Y2Ni2Te (space group P-6m2), neutral Ni vacancy (site 1 of 2), 35-atom cell by r2SCAN meta-GGA → N(E) within ~0.4 eV of EF 0.771 states/eV per atom
TaNiSi (space group Pnma) by GAM → N(E) within ~0.4 eV of EF 0.564 states/eV per atom
TaFe2Pt (space group I-4m2), Co substituting for Fe (site 1 of 2), 1 in 18 by r2SCAN meta-GGA → N(E) within ~0.4 eV of EF 0.608 states/eV per atom, spin polarization near the Fermi level -50.18 %, total spin magnetic moment of the cell 36.76 μB, maximum local spin moment 2.586 μB
trigonal Pd7Cu4Ga (space group P-3m1), platinum atom occupying a palladium lattice site (Pt_Pd) (next to 6 Cu and 8 Pd), substitution level 1/21 by GAM (remark: doubtful: the average over energy may be far from the value at the Fermi level itself, and can even change the other way) → N(E) within ~0.4 eV of EF 0.555 states/eV per atom
trigonal Cr3NbHf2N6 (space group P3m1), under 10 GPa by HSE06 hybrid DFT → N(E) within ~0.4 eV of EF 0.163 states/eV per atom, spin polarization near the Fermi level -36.83 %, maximum local spin moment 2.640 μB
rhombohedral RuCoNi2Si8 (space group R-3m) by DFT-LDA → N(E) within ~0.4 eV of EF 0.275 states/eV per atom
cubic PtAg3 (space group Pm-3m), gold atom occupying a platinum lattice site (Au_Pt), substitution level 1/8 by AM05 → N(E) within ~0.4 eV of EF 0.301 states/eV per atom
tetragonal Ir2Zn2B (space group P4/mbm), neutral zinc vacancy (V_Zn), 40-atom simulation cell by optB88-vdW → N(E) within ~0.4 eV of EF 0.324 states/eV per atom
rhombohedral Pt2Cu3Ag3 (space group R-3m), (1+1) SL by DFT-LDA → N(E) within ~0.4 eV of EF 0.410 states/eV per atom
Hf2TaSSe5, nanosheet by DFT-LDA (remark: doubtful) → N(E) within ~0.4 eV of EF 0.397 states/eV per atom
tetragonal YbMnSb2 (space group P4/nmm), ↑↓↑↓ spin order by GGA-PBEsol (remark: 4f moments left out) → N(E) within ~0.4 eV of EF 0.703 states/eV per atom, maximum local spin moment 3.120 μB; vs lab value: YbMnSb2 (orthorhombic Pnma): ordered moment = 3.17 μB (single crystal, for Mn, single-crystal neutron diffraction)
orthorhombic WCr2 (space group Fmmm) by HSE06 hybrid DFT → N(E) within ~0.4 eV of EF 0.437 states/eV per atom
orthorhombic TiNbCo2Cu (space group Pmc2_1) by HSE06 hybrid DFT → N(E) within ~0.4 eV of EF 0.513 states/eV per atom
tetragonal BaBi4O6Br2 (space group I4/mmm), neutral bismuth vacancy (V_Bi) (site 2 of 2), 26-atom simulation cell by HSE06+D3(BJ) → N(E) within ~0.4 eV of EF 0.110 states/eV per atom
PtAu3 (space group P4/mmm) by GGA-PBEsol → N(E) within ~0.4 eV of EF 0.457 states/eV per atom
Ba2YbReO6 (space group Fm-3m), neutral O vacancy, 40-atom cell by rev-vdW-DF2 → N(E) within ~0.4 eV of EF 0.564 states/eV per atom
rhombohedral WMo5N6 (space group R32), neutral molybdenum vacancy (V_Mo) (site 1 of 3), 48-atom simulation cell by HSE06 hybrid DFT → N(E) within ~0.4 eV of EF 0.407 states/eV per atom
Ca2SnBi (space group P4/mmm) by r2SCAN+SOC → N(E) within ~0.4 eV of EF 0.394 states/eV per atom
Au12Bi3Sb (space group Fmm2) by r2SCAN meta-GGA → N(E) within ~0.4 eV of EF 0.354 states/eV per atom
Nb4Si3GeTe4 (space group I-42m) by optB88-vdW → N(E) within ~0.4 eV of EF 0.481 states/eV per atom
triclinic ordered Hf0.25Zr0.75Si2 (space group P-1) by HSE12 → N(E) within ~0.4 eV of EF 0.208 states/eV per atom
FeAl5 (space group I4/mcm), In substituting for Al (2-fold site), 1 in 40 by r2SCAN meta-GGA → N(E) within ~0.4 eV of EF 0.567 states/eV per atom
hexagonal MgHf4InN2 (space group P-6m2), neutral nitrogen vacancy (V_N), 32-atom simulation cell by r2SCAN+rVV10 → N(E) within ~0.4 eV of EF 0.482 states/eV per atom
orthorhombic Zr2TiPd2Si3 (space group Cmc2_1) by vdW-DF-C09 → N(E) within ~0.4 eV of EF 0.506 states/eV per atom